MgBi2O6 (trirutile, P42/mnm, Z = 2, X-ray diffraction) | measured | cell volume 226 Å³
Cs (bcc, Im-3m, 2 atoms per cell, 298 K) | measured | cell volume 232 Å³
Li(Fe3Ge2)2 (R-3m, hexagonal axes, Z = 3, powder X-ray diffraction) | measured | cell volume 435 Å³
Mn3AlC (Pm-3m, Z = 1, powder, X-ray diffraction) | measured | cell volume 58 Å³
NdCo4B4 (NdCo4B4 type, P42/n, Z = 2) | measured | cell volume 191 Å³
NpPt3 (P63/mmc, Z = 4, X-ray powder diffractometry) | measured | cell volume 281 Å³
MnFe2O4 (alloy, Fd-3m, 56 atoms per cell, diffraction) | measured | cell volume 616 Å³
Rb2Hf3OF12 (R-3m, hexagonal axes, 108 atoms per cell, diffraction) | measured | cell volume 1530 Å³
C10H11ClO2 (P-1, 48 atoms per cell, 296 K, diffraction) | measured | cell volume 486 Å³
NiH10S2N4O8 (P-1, 25 atoms per cell, 293 K, diffraction) | measured | cell volume 213 Å³
C5H6O4N2 (C2/c, Z = 4, diffraction) | measured | cell volume 677 Å³
Li12Al3Si4 (I-43d, Z = 4, diffraction) | measured | cell volume 1200 Å³
PdBe12 (ThMn12 type, I4/mmm, 26 atoms per cell) | measured | cell volume 225 Å³
MgV2O4 (spinel, Fd-3m, 56 atoms per cell) | measured | cell volume 598 Å³
Ba4NaB3N6 (Im-3m, Z = 2, diffraction) | measured | cell volume 496 Å³
BaLiB9O15 (R-3c, hexagonal axes, Z = 6, 293 K, diffraction) | measured | cell volume 1770 Å³